Simulation summary

## B-phase O2V, element: V
PBEsol+U+V results
mean Hubbard parameter U from linear-response calculations: 6.77 eV
metal–ligand Hubbard ⟨V⟩ (LR): 1.40 eV
d-state share of the valence band edge calculated with PBEsol+U+V: 43 %

## CsLaIn2I6 (R3), +1.6% biaxial strain in the (0001) plane
GGA-PBEsol results
mean atomic volume: 48.6 Å³/atom

## Cu2(NO3)4·5H2O (No. 15)
r2SCAN+rVV10 results
shear modulus of elasticity: 12.2 GPa
elastic modulus: 31.6 GPa
Poisson ratio (ν): 0.30
ρ_calc: 2.57 g/cm3
hydrostatic bulk modulus: 24.6 GPa
universal elastic anisotropy index: 1.5
experiment: Cu(NO3)2(H2O)2.5 (alloy, C2/c): density 2.35 g/cm³ (single crystal, direct density measurement)

## beta-GaSe (P63/mmc), +2% biaxial strain in the (10-10) plane
PET-OMat-S+D3(BJ) (machine-learned potential) results
mean atomic volume: 25.4 Å³/atom
experiment: unstrained GaSe (P63/mmc): volume 24.24 Å³/atom (diffraction)

## AgIn3P2Te2 (No. 115)
r2SCAN+rVV10 and r2SCAN results
Froehlich coupling parameter of the electron polaron: 0.094
polaron binding energy E_pol (electron): 2.9 meV
polaron mass for electrons: 0.053 m_0
Fröhlich α (holes): 0.269
polaron binding energy for holes: 8.2 meV

## As2O12S3 (No. 14)
HSE06+D3 results
calculated direct band gap: 6.61 eV
ρ_calc: 3.10 g/cm3
E_hull (compound itself excluded from the hull): -17 meV/atom

## P6/mmm YCu5(0001) on I41/amd YPO4(110)
r2SCAN+rVV10 results
minimum distance across the interface d_min: 2.24 Å
potential step due to the interface dipole: 0.251 eV

## AuGe4 (No. 152), with the lattice vectors of IrGe4
r²SCAN results
mean nearest-neighbour distance: 2.501 Å
mean distance d_avg of the 8 nearest atoms from the Au site: 2.621 Å

## tetragonal Bi2O2Se(103)/tetragonal AgLaOS(001) interface
r2SCAN+rVV10 results
minimum distance across the interface d_min: 2.40 Å

## AgAlHg2O4 (No. 121)
GGA-PBEsol results
remark: without LO-TO splitting
ω_max(Γ): 679 cm-1

## L10 FeNi (P4/mmm), +1.2% uniaxial strain along [001]
WC results
DOS within ~0.2 eV of E_F: 0.638 states/eV per atom
⟨v_F⟩: 4.484 10⁵ m/s
DOS spin polarization near E_F: -25.44 %
largest on-site spin moment: 2.538 Bohr magnetons
experiment: unstrained FeNi (alloy, Fm-3m): ordered moment 2.6 μB (for Fe, neutron diffuse scattering)

## Eu8In3 (1-10) (No. 2), top layer Eu, then Eu3In2
r²SCAN results
site-projected magnetic moment of the outermost Eu atoms: 7.07 Bohr magnetons